DFT results

Q: What does PET-OMAD-S (machine-learned potential) give for A15 trimolybdenum silicide (Mo3Si) [Pm-3n]?
A: The directionally averaged linear coefficient of thermal expansion (CTE) at 300 K is 5.594 ppm/K, the mode-averaged Grüneisen parameter at T = 300 K is 1.611, the Cp at 300 K is 89.96 J/(mol K) and the entropy S at T = 298.15 K is 98.16 J/(mol K).
When it is measured, the linear thermal expansion coefficient is 7.11 10⁻⁶/K (cubic), the heat capacity is 22.23 cal/(mol K) (298 K) and the standard entropy is 106.3 J/(mol K) (single crystal, 298 K).

Q: What does PBEsol give for rock-salt BaS [Fm-3m]?
A: The directionally averaged linear coefficient of thermal expansion (CTE) at 300 K is 12.90 ppm/K, the mode-averaged Grüneisen parameter at T = 300 K is 1.442, the Cp at 300 K is 48.86 J/(mol K) and the entropy S at T = 298.15 K is 78.66 J/(mol K).
Experiment gives BaS (Fm-3m) a linear thermal expansion coefficient of 12 10⁻⁶/K (cubic, 298 to 1273 K), a heat capacity of 49 J/(mol K) (298 K) and a standard entropy of 18.7 cal/(mol K) (298.15 K, low-temperature calorimetry).

Task: estimate the PBEsol result for Mg2TiSiO6 [R3].
Answer: orientationally averaged electronic relative permittivity εr,∞ 4.063, directionally averaged linear coefficient of thermal expansion (CTE) at 300 K 7.359 ppm/K, mode-averaged Grüneisen parameter at T = 300 K 1.333, Cp at 300 K 174.8 J/(mol K), entropy S at T = 298.15 K 130.9 J/(mol K) and zero-frequency electronic refractive index (directional average) 2.016

Task: estimate the PBEsol, quasi-harmonic to first order, at constant pressure, with the electrons' part, if any result for Zr5Ir3H [P63/mcm].
Answer: PBEsol specific heat at constant pressure at 300 K 212.4 J/(mol K)

Q: What does PBEsol, quasi-harmonic to first order, at constant pressure, with the electrons' part, if any give for PtZnGa [F-43m]?
A: The PBEsol specific heat at constant pressure at 300 K is 73.8 J/(mol K).

Task: estimate the PBEsol result for Nb [Im-3m].
Answer: directionally averaged linear coefficient of thermal expansion (CTE) at 300 K 7.399 ppm/K, mode-averaged Grüneisen parameter at T = 300 K 1.725, Cp at 300 K 25.09 J/(mol K) and entropy S at T = 298.15 K 35.60 J/(mol K)
In the lab, Nb (Im-3m) shows a linear thermal expansion coefficient of 7.1 10⁻⁶/K (bcc, 298 K), a Grüneisen parameter of 1.6 (298 K), a heat capacity of 25.3 J/(mol K) (annealed) and a standard entropy of 36.55 J/(mol K) (A2 (bcc), 298 K).

Q: What does PET-MAD corrected by r²SCAN, by thermodynamic integration give for monoclinic Rb2KYF6?
A: The enthalpy of fusion from a DFT-corrected potential is 90 kJ/mol, the relative volume change upon melting from a DFT-corrected interatomic potential is 11.2 % and the temperature of fusion (T_fus) is 1027 K.

Q: What does PBEsol give for NbFeSb [F-43m]?
A: The lowest optical phonon frequency at Γ (imaginary shown as negative) is 211.7 cm-1, the directionally averaged linear coefficient of thermal expansion (CTE) at 300 K is 6.521 ppm/K, the mode-averaged Grüneisen parameter at T = 300 K is 1.620, the Cp at 300 K is 69.09 J/(mol K) and the entropy S at T = 298.15 K is 83.49 J/(mol K).
In experiments on NbFeSb (F-43m), the linear thermal expansion coefficient is 8 10⁻⁶/K (powder, 300 to 1073 K, high-temperature XRD in He).

Q: What does a learned potential, quasi-harmonic to first order, at constant pressure, on a structure that the potential relaxed and DFT didn't give for LiLa3Sb2Te2 [P4/mmm]?
A: The heat capacity at constant pressure at 300 K by a learned potential is 197.6 J/(mol K).

Task: estimate the PET-OMAD-S (machine-learned potential) result for CaCd2P2 [C2/m].
Answer: directionally averaged linear coefficient of thermal expansion (CTE) at 300 K 13.50 ppm/K, mode-averaged Grüneisen parameter at T = 300 K 1.355, Cp at 300 K 119.00 J/(mol K) and entropy S at T = 298.15 K 176.10 J/(mol K)

Q: What does a learned potential, harmonic, on a structure that the potential relaxed and DFT didn't give for Ag2BaO4 [Fmmm]?
A: The ω_upper/ω_lower of the lowest phonon gap (MLIP, 1 if none) is 1.4, the MLIP zero-point energy E_ZPE is 57.3 meV/atom and the vibrational entropy at 298 K by a learned potential is 175.7 J/(mol K).

Task: estimate the a learned potential, harmonic, on a structure that the potential relaxed and DFT didn't result for K2Pb2Hg4S7 [P-421m] (element: K).
Answer: ω_upper/ω_lower of the lowest phonon gap (MLIP, 1 if none) 1, MLIP zero-point energy E_ZPE 24.7 meV/atom, vibrational entropy at 298 K by a learned potential 662 J/(mol K), average vibrational frequency of K from a machine-learning potential 102 cm-1 and MLIP-predicted per-axis RMS thermal displacement of K atoms at 298 K 0.179 angstrom

Q: What does r²SCAN+U, harmonic, at constant volume give for cadmium pyrovanadate (Cd2V2O7) [P-31m]?
A: The phonon heat capacity at 298 K in the harmonic approximation (r2SCAN+U) is 208 J/(mol K).
As measured, Cd2V2O7 (C2/m) has a heat capacity of 223 J/(mol K) (320 K, differential scanning calorimetry).

Q: What does PBEsol give for B1 lithium bromide (LiBr)?
A: The directionally averaged linear coefficient of thermal expansion (CTE) at 300 K is 43.64 ppm/K, the mode-averaged Grüneisen parameter at T = 300 K is 1.925, the Cp at 300 K is 50.66 J/(mol K) and the entropy S at T = 298.15 K is 72.04 J/(mol K).
In the lab, it shows a linear thermal expansion coefficient of 49.8 10⁻⁶/K (293 K), a Grüneisen parameter of 1.834 (rock salt, 300 K), a heat capacity of 48.91 J/(mol K) (298 K) and a standard entropy of 74.1 J/(mol K) (cubic, 298 K).

Task: estimate the PET-OMAD, quasi-harmonic to first order, at constant pressure (on a structure that the potential relaxed and DFT didn't) result for CsRbF2 [Fd-3m].
Answer: heat capacity at constant pressure at 300 K by a learned potential 104.0 J/(mol K)

Q: What does a learned potential, quasi-harmonic to first order, at constant pressure, on a structure that the potential relaxed and DFT didn't give for La3HfSb5 [P63/mcm]?
A: The heat capacity at constant pressure at 300 K by a learned potential is 222.3 J/(mol K).